Calculated properties

PBEsol run on Sc3BSn (#221) finished: lowest optical phonon at the zone centre (negative if imaginary) = 127.0 cm⁻¹, mean linear thermal expansion coefficient at 300 K = 8.870 10⁻⁶/K, mean Grüneisen parameter at 300 K = 1.287, heat capacity at constant pressure at 300 K = 109.25 J/(mol K), entropy at 298.15 K = 137.40 J/(mol K)
PBEsol+DMFT at 600 K run on lanthanum titanium trioxide (LaTiO3) (#167), double counting: following, kelvin: 600 finished: magnetic ions' share of the states at the poorer edge of the gap by DMFT, taken as 0 if there is no gap or a wide band sets it = 0.0 %, electronic heat capacity coefficient by DMFT = 19.5 mJ/(mol K²)
PET-OMAD-S (machine-learned potential) run on InBNP (#156) finished: lowest optical phonon at the zone centre (negative if imaginary) = 121.0 cm⁻¹, mean linear thermal expansion coefficient at 300 K = 4.138 10⁻⁶/K, thermal expansion coefficient across the c axis at 300 K = 5.933 10⁻⁶/K, thermal expansion coefficient along the c axis at 300 K = 0.546 10⁻⁶/K, mean Grüneisen parameter at 300 K = 0.755, heat capacity at constant pressure at 300 K = 71.08 J/(mol K)
r²SCAN, harmonic, at constant volume run on LaAcAl2O6 (#225) finished: harmonic heat capacity at 298 K by r2SCAN = 189 J/(mol K)
PBEsol, quasi-harmonic to first order, at constant pressure, with the electrons' part, if any run on NaBiTe2 (#166) finished: heat capacity at constant pressure at 300 K by PBEsol = 101.2 J/(mol K)
PBEsol, harmonic, at constant volume run on RbPb2Cl5 (I4/mcm) finished: harmonic heat capacity at 298 K by PBEsol = 194.4 J/(mol K)
PET-OMAD-S (machine-learned potential) run on Cu3Au-type NaPb3 finished: lowest optical phonon at the zone centre (negative if imaginary) = 37.26 cm⁻¹, mean linear thermal expansion coefficient at 300 K = 30.77 10⁻⁶/K, mean Grüneisen parameter at 300 K = 2.170, heat capacity at constant pressure at 300 K = 104.44 J/(mol K), entropy at 298.15 K = 220.20 J/(mol K)
PBEsol, harmonic run on RbLa2CuTeS3 (Cmcm), element: Rb finished: ratio of the lowest phonon gap's upper edge to its lower (1 if there is no gap) by PBEsol = 1.06, zero-point energy by PBEsol = 26.3 meV per atom, vibrational entropy at 298 K by PBEsol = 316.8 J/(mol K), mean frequency of Rb's vibrations by PBEsol = 61 cm⁻¹, mean force constant of Rb by PBEsol = 19 N/m, root-mean-square displacement of Rb along one axis at 0 K by PBEsol = 0.0583 Å
PET-OMat, harmonic (on a structure that the potential relaxed and DFT didn't) run on V4Si2O11 (#1) finished: ratio of the lowest phonon gap's upper edge to its lower (1 if there is no gap) by a learned potential = 1.04, zero-point energy by a learned potential = 80.3 meV per atom, vibrational entropy at 298 K by a learned potential = 255 J/(mol K), harmonic heat capacity at 298 K by a learned potential = 296 J/(mol K)
PBEsol run on ZnCdTe2 (#115) finished: lowest optical phonon at the zone centre (negative if imaginary) = 44.62 cm⁻¹, mean linear thermal expansion coefficient at 300 K = 6.887 10⁻⁶/K, mean Grüneisen parameter at 300 K = 0.725, heat capacity at constant pressure at 300 K = 97.28 J/(mol K), entropy at 298.15 K = 177.64 J/(mol K)
PET-OMAD-S (machine-learned potential) run on BeZnS2 (#115) finished: lowest optical phonon at the zone centre (negative if imaginary) = 145.1 cm⁻¹, mean linear thermal expansion coefficient at 300 K = 6.237 10⁻⁶/K, thermal expansion coefficient across the c axis at 300 K = 5.959 10⁻⁶/K, thermal expansion coefficient along the c axis at 300 K = 6.793 10⁻⁶/K, mean Grüneisen parameter at 300 K = 0.764, heat capacity at constant pressure at 300 K = 82.40 J/(mol K)
PBEsol run on Na3As-type sodium antimonide (Na3Sb) finished: entropy at 298.15 K = 170.40 J/(mol K) [measured: standard entropy = 176.2 J/(mol K) (298 K)]
r²SCAN+rVV10, harmonic run on TlLaS2 (R-3m), element: Tl finished: ratio of the lowest phonon gap's upper edge to its lower (1 if there is no gap) by r2SCAN = 1.12, zero-point energy by r2SCAN = 24.7 meV per atom, vibrational entropy at 298 K by r2SCAN = 168.4 J/(mol K), harmonic heat capacity at 298 K by r2SCAN = 95.6 J/(mol K), mean frequency of Tl's vibrations by r2SCAN = 42 cm⁻¹, root-mean-square displacement of Tl along one axis at 298 K by r2SCAN with dispersion forces = 0.156 Å
a learned potential, quasi-harmonic to first order, at constant pressure, on a structure that the potential relaxed and DFT didn't run on NaYCu2O4 (P4/mmm) finished: heat capacity at constant pressure at 300 K by a learned potential = 167.2 J/(mol K)
PBEsol, harmonic, at constant volume run on Li2GeN2 (#164) finished: harmonic heat capacity at 298 K by PBEsol = 86.5 J/(mol K)
PET-OMAD-S (machine-learned potential) run on Hf2Cd (#139) finished: lowest optical phonon at the zone centre (negative if imaginary) = 86.28 cm⁻¹, mean linear thermal expansion coefficient at 300 K = 24.99 10⁻⁶/K, thermal expansion coefficient across the c axis at 300 K = 17.12 10⁻⁶/K, thermal expansion coefficient along the c axis at 300 K = 40.73 10⁻⁶/K, mean Grüneisen parameter at 300 K = 3.224, heat capacity at constant pressure at 300 K = 78.51 J/(mol K)
PBEsol run on xenotime yttrium phosphate (YPO4) finished: entropy at 298.15 K = 93.72 J/(mol K) [measured: standard entropy = 93.84 J/(mol K) (298.15 K, experimental value quoted from Gavrichev et al. 2010)]
PBEsol, quasi-harmonic to first order, at constant pressure, with the electrons' part, if any run on Ti3Mo2Si3C (#193) finished: heat capacity at constant pressure at 300 K by PBEsol = 191.7 J/(mol K)
r²SCAN+U, harmonic run on perovskite KCoF3 (Pm-3m) finished: vibrational entropy at 298 K by r2SCAN+U = 142.5 J/(mol K), lowest phonon among the waves that double the cell (negative if imaginary) by r2SCAN+U = 44 cm⁻¹, ratio of the lowest phonon gap's upper edge to its lower (1 if there is no gap) by r2SCAN+U = 1, highest phonon at Γ without the LO shift by r2SCAN+U = 446 cm⁻¹, most imaginary phonon (negative, or 0 if there is none) by r2SCAN+U = 0 cm⁻¹, lowest optical phonon at Γ (negative if imaginary) by r2SCAN+U = 125 cm⁻¹ [measured: standard entropy = 39.4 cal/(mol K) (298.15 K, calorimetry), highest zone-centre phonon = 422.9 cm⁻¹ (infrared reflectivity fit)]
PBEsol run on zinc germanium nitride (ZnGeN2) (#166) finished: lowest optical phonon at the zone centre (negative if imaginary) = 92.68 cm⁻¹, mean linear thermal expansion coefficient at 300 K = 12.34 10⁻⁶/K, thermal expansion coefficient across the c axis at 300 K = 11.38 10⁻⁶/K, thermal expansion coefficient along the c axis at 300 K = 14.25 10⁻⁶/K, mean Grüneisen parameter at 300 K = 2.311, heat capacity at constant pressure at 300 K = 81.12 J/(mol K)
PET-OMAD-S (machine-learned potential) run on TiTaC2 (P4/mmm) finished: lowest optical phonon at the zone centre (negative if imaginary) = 227.9 cm⁻¹, mean linear thermal expansion coefficient at 300 K = 7.000 10⁻⁶/K, thermal expansion coefficient across the c axis at 300 K = 7.228 10⁻⁶/K, thermal expansion coefficient along the c axis at 300 K = 6.545 10⁻⁶/K, mean Grüneisen parameter at 300 K = 2.007, heat capacity at constant pressure at 300 K = 72.12 J/(mol K)
a learned potential, harmonic, at constant volume, on a structure that the potential relaxed and DFT didn't run on Hf3Rh3Ge2Si (#189) finished: harmonic heat capacity at 298 K by a learned potential = 209.7 J/(mol K)
PBEsol, harmonic run on K2AgAsSe4 (#121), element: Ag finished: ratio of the lowest phonon gap's upper edge to its lower (1 if there is no gap) by PBEsol = 1.16, zero-point energy by PBEsol = 22.2 meV per atom, vibrational entropy at 298 K by PBEsol = 354.4 J/(mol K), mean frequency of Ag's vibrations by PBEsol = 65 cm⁻¹, mean force constant of Ag by PBEsol = 40 N/m, root-mean-square displacement of Ag along one axis at 0 K by PBEsol = 0.0614 Å
PBEsol run on dolomite-type MgB2SnO6 finished: lowest optical phonon at the zone centre (negative if imaginary) = 206.8 cm⁻¹, mean linear thermal expansion coefficient at 300 K = 6.756 10⁻⁶/K, mean Grüneisen parameter at 300 K = 1.063, heat capacity at constant pressure at 300 K = 156.6 J/(mol K), entropy at 298.15 K = 131.8 J/(mol K) [measured: linear thermal expansion coefficient = 19 10⁻⁶/K (along c)]
PBEsol run on B2 IrAl (Pm-3m), at 10 GPa finished: mean linear thermal expansion coefficient at 300 K = 6.284 10⁻⁶/K, mean Grüneisen parameter at 300 K = 1.958, heat capacity at constant pressure at 300 K = 44.50 J/(mol K), entropy at 298.15 K = 51.20 J/(mol K)
a learned potential, harmonic, on a structure that the potential relaxed and DFT didn't run on ReO2Cl2 (#12) finished: ratio of the lowest phonon gap's upper edge to its lower (1 if there is no gap) by a learned potential = 1.1, zero-point energy by a learned potential = 56.6 meV per atom, vibrational entropy at 298 K by a learned potential = 133.5 J/(mol K)
a learned potential, harmonic, on a structure that the potential relaxed and DFT didn't run on K2Ga2As2O7 (P-3m1) finished: ratio of the lowest phonon gap's upper edge to its lower (1 if there is no gap) by a learned potential = 1.35, zero-point energy by a learned potential = 62.6 meV per atom, vibrational entropy at 298 K by a learned potential = 324 J/(mol K)
PBEsol run on indium antimonide-I (InSb) finished: mean linear thermal expansion coefficient at 300 K = 5.177 10⁻⁶/K, mean Grüneisen parameter at 300 K = 0.575, heat capacity at constant pressure at 300 K = 48.50 J/(mol K), entropy at 298.15 K = 88.78 J/(mol K) [measured: linear thermal expansion coefficient = 4.9 10⁻⁶/K (zincblende, 300 K), Grüneisen parameter = 0.5 (298 K), heat capacity = 49.5 J/(mol K) (298.15 K), standard entropy = 86.2 J/(mol K) (zincblende, 298 K)]
PET-OMAD-S (machine-learned potential) run on Cd4SeS3 (#215) finished: mean linear thermal expansion coefficient at 300 K = 3.851 10⁻⁶/K, mean Grüneisen parameter at 300 K = 0.441, heat capacity at constant pressure at 300 K = 187.68 J/(mol K), entropy at 298.15 K = 306.24 J/(mol K)
PET-OMAD-S (machine-learned potential) run on half-Heusler MgCuSb finished: lowest optical phonon at the zone centre (negative if imaginary) = 159.7 cm⁻¹, mean linear thermal expansion coefficient at 300 K = 17.56 10⁻⁶/K, mean Grüneisen parameter at 300 K = 1.785, heat capacity at constant pressure at 300 K = 72.96 J/(mol K), entropy at 298.15 K = 103.86 J/(mol K)
PBEsol run on GaAlP2 (#156) finished: lowest optical phonon at the zone centre (negative if imaginary) = 85.70 cm⁻¹, mean linear thermal expansion coefficient at 300 K = 3.635 10⁻⁶/K, thermal expansion coefficient across the c axis at 300 K = 3.730 10⁻⁶/K, thermal expansion coefficient along the c axis at 300 K = 3.445 10⁻⁶/K, mean Grüneisen parameter at 300 K = 0.537, heat capacity at constant pressure at 300 K = 85.12 J/(mol K)
PBEsol, quasi-harmonic to first order, at constant pressure run on ScCu2Si2 (I4/mmm) finished: heat capacity at constant pressure at 300 K by PBEsol = 113.5 J/(mol K)